First-principles data

CuAgSn (Immm) was studied in r2SCAN, where its CIE 1976 lightness equals 89, its colour parameter a* equals 3, its b* (CIELAB color) equals 12 and its colour coordinate C* (CIELAB) equals 12.
Within HSE06, ordered RuI2.5Br0.5 (Amm2) is found to have a calculated minimum direct band gap of 0.78 eV, a calculated band gap including spin-orbit coupling of 0.80 eV and a calculated SOC-corrected minimum direct gap of 0.86 eV.
Ni12MgSi3 (P4/mmm) was studied in HSE06 (remark: doubtful), where its enthalpy of formation equals -0.37 eV per atom.
A V_O^{0} center in Mg6GaO8 (Fm-3m) (site 24e at 0.23 0 0, O-rich) was studied in r2SCAN, where its unrelaxed defect formation energy equals 2.55 eV and its ΔM_tot equals -2 μB.
Within r2SCAN, Ti2VZn (P4/mmm) is found to have a site-averaged V spin moment (incl. induced contributions) of 2.37 μB.
Within r2SCAN, Nb3Os (P4/mmm) is found to have a volume of 16.8 A^3/atom. As measured, Nb3Os (Pm-3n) has a volume of 16.93 Å³/atom (diffraction).
Within HLE17, RhCo3Ni (Imm2) is found to have a magnetic moment per atom of 0.00 Bohr magnetons per atom.
The Cl_O–Mg_Ga center in β-Ga2O3 (C2/m) was studied in r2SCAN, where its Eb for (Cl_O-Mg_Ga)^{+} formed from Cl_O^{+} + Mg_Ga^{0} (positive means attraction) equals 0.33 eV and its Eb for (Cl_O-Mg_Ga)^{0} formed from Cl_O^{+} + Mg_Ga^{-} (positive means attraction) equals 0.65 eV.
Fe3Co3Ge2 (Pmmm) was studied in r2SCAN, where its magnetic moment per atom equals 1.43 Bohr magnetons per atom.
Within HSE06, Cr5Te6Se2 (C2/m) is found to have a calculated band-gap energy of 0.00 eV.
Within r2SCAN, a chemically disordered alloy of CuGaxRh1−xO2 (x = 0.5) (R-3m) is found to have a volume of 11.3 A^3/atom.
Within r2SCAN, Nb5VSb2 (P-4m2) is found to have an avg. Bader vol. (Nb) of 16.7 Å^3, an avg. Bader vol. (V) of 13.1 Å^3 and an avg. Bader vol. (Sb) of 23.2 Å^3.
Within HSE06+BSE, LiNbO3-type ZnGeO3 (at 4.5 GPa) is found to have a refractive index at 589 nm including excitonic effects of 2.029.
Within SevenNet-l3i5+D3(BJ) (machine-learned potential), C3H20N4S10 (Fmm2) is found to have an enthalpy of formation of -0.24 eV per atom.
HgBr3 (C2) was studied in HSE06 (remark: doubtful: it relaxed to a cell whose proportions differ from the given one's by over 8%), where its calculated band-gap energy equals 3.17 eV.
Pr5As2O10Cl (C2/m) was studied in r2SCAN, where its bulk modulus equals 97 GPa.